Calculated properties

Compound  Symmetry  System  experimental value  Method  Remark  Result
ScInN2  R3m  -  -  DFT-PBEsol  -  CBM effective mass 0.20 m_0
Mn3FeGeSb  Pmm2  -  -  DFT-r2SCAN  -  atomic volume 16.4 Å^3/atom
KAuTe2  P4/mbm  -  -  DFT-HSE06  -  computed Eg^dir 1.52 eV
SbTeI  Pnma  -  -  DFT-HSE06  -  computed Eg^dir 1.58 eV
Y6Co6Ni16Al  Fm-3m  -  -  DFT-r2SCAN  -  ρ 7.52 g/cm³; E_compound − E_competing phases 26 meV per atom; cohesive energy 4.81 eV/atom; density of states at the Fermi energy 0.47 per eV per atom
LaTh2PS4  Pna2_1  -  -  r2SCAN+rVV10  -  E_compound − E_competing phases 31 meV per atom
Li2AuSn  F-43m  on the lattice of Li2CuSn  -  DFT (LDA)  -  near-Fermi-level density of states (DOS, window half-width ≈ 0.2 eV) 0.218 states/eV per atom; average Fermi velocity 11.51 10⁵ m/s
MnCu2P2  P-4m2  -  -  DFT-r2SCAN  -  atomic volume 16.1 Å^3/atom
RbLaTa2O7  P312  without spin polarization  -  DFT-HSE06  -  computed Eg^dir 6.09 eV; ρ 4.50 g/cm³
CdTe  -  -  volume = 34.01 Å³/atom (diffraction)  bond-order (force field)  -  atomic volume 34.1 Å^3/atom
Ag2Ba9As2S7  R3m  -  -  DFT-PBE  -  ρ 4.76 g/cm³; E_compound − E_competing phases 10 meV per atom; cohesive energy 4.19 eV/atom
NaCa2ReH6  P2_1/c  -  -  DFT-r2SCAN  -  net spin moment 0.00 μB/atom
CrPb2  P6_222  -  -  HSEsol  -  net spin moment 1.54 μB/atom
Cu3Mn3O8  R-3m  -  -  DFT-r2SCAN  -  ρ 5.72 g/cm³; cohesive energy 4.66 eV/atom
CaPb2Br6  P-62m  -  -  DFT-r2SCAN  -  ρ 6.02 g/cm³; E_compound − E_competing phases 51 meV per atom; cohesive energy 3.17 eV/atom
KBH4  R3m  -  KBH4 (Fm-3m): highest zone-centre phonon = 2312 cm⁻¹ (powder, 295 K, Raman)  DFT-r2SCAN  without LO-TO splitting  highest-frequency Γ mode without LO–TO splitting 2411 cm⁻¹